First-principles data

According to hybrid DFT (HSE06), ZrAl3-type Pd3In (I4/mmm) (-2% biaxial strain in the (100) plane) has a calculated band gap of 0.0 eV.
According to GW (G₀W₀@r²SCAN), tetragonal Ba2CaWO6 (barium calcium tungstate) (#87) has a calculated band gap of 4.8 eV. As measured, it has a band gap of 3.6 eV (powder, diffuse reflectance).
At the DFT (LDA) level, monoclinic PbAgKSe2 (#13) shows a calculated band gap of 1.4 eV.
According to hybrid DFT (HSE06), rhombohedral In3ScSi4O14 (#166) has a calculated band gap of 4.2 eV.
At the TPSSh level, beta-lithium phosphate (#31) (-2% uniaxial strain along [100]) shows a calculated band gap of 7.4 eV. Experiment gives unstrained Li3PO4 (Pnma) an optical gap of 8.37 eV (single crystal, 78 K, optical absorption edge at K = 100 cm-1).
According to hybrid DFT (HSE06), rhombohedral SnAu2Sb2 (#166) (-3% biaxial strain in the (0001) plane) has a calculated band gap of 0.0 eV.
According to hybrid DFT (HSE06), monoclinic NbHfSr2O6 (#12) has a calculated band gap of 0.5 eV.
At the hybrid DFT (HSE06) level, orthorhombic IrFeY (#74) shows a calculated band gap of 0.0 eV.
At the hybrid DFT (HSE06) level, monoclinic CaMgSi2O6 (calcium magnesium metasilicate) (#15) shows a calculated band gap of 6.5 eV.
At the PBE0 level, trigonal ordered In0.25Ga0.75As0.75Sb0.25 (#156) shows a calculated band gap of 0.8 eV.
According to r²SCAN+rVV10, monoclinic CaYbCN2I2 (#8) has a calculated band gap of 1.0 eV.
According to TM, L12 CuAu3 (-2% biaxial strain in the (111) plane) has a calculated band gap of 0.0 eV. In experiments on unstrained CuAu3 (ordered L1_2, Pm-3m), the band gap is 0 eV (metallic, no gap).
At the DFT (r2SCAN) level, orthorhombic Pd4Mg4Sr3 (#71) shows a calculated band gap of 0.0 eV.
According to hybrid DFT (HSE06), monoclinic Ac2ErTbO6 (#14) (remark: 4f levels left out) has a calculated band gap of 5.8 eV.
According to hybrid DFT (HSE06), C3H2K2O5 (P21/c) has a calculated band gap of 6.6 eV.
According to hybrid DFT (HSE06), monoclinic HfSe2S (#11) has a calculated band gap of 1.2 eV.
At the HSE06, corrected for spin-orbit coupling level, monoclinic SnTl2S3 (#12) shows a calculated band gap of 1.5 eV. In the lab, it shows a band gap of 1.44 eV (indirect).
At the hybrid DFT (HSE06) level, Tl2UPuO6 (Fm-3m) shows a calculated band gap of 2.6 eV.
According to hybrid DFT (HSE06), monoclinic ordered BiIn0.5Ga0.5O3 (#14) has a calculated band gap of 4.0 eV.
At the hybrid DFT (HSE06) level, a disordered solid solution of In0.25Ga0.75Se (#187) shows a calculated band gap of 1.6 eV.
At the hybrid DFT (HSE06) level, trigonal AlCoFe (#156) shows a calculated band gap of 0.0 eV.
At the hybrid DFT (HSE06) level, tetragonal Ag2La2O2SeS (#99) shows a calculated band gap of 2.2 eV.
According to CAM-B3LYP, orthorhombic TiBr2I2 (#65) has a calculated band gap of 4.0 eV.
According to hybrid DFT (HSE06), monoclinic CrSbSe (#14) has a calculated band gap of 0.6 eV.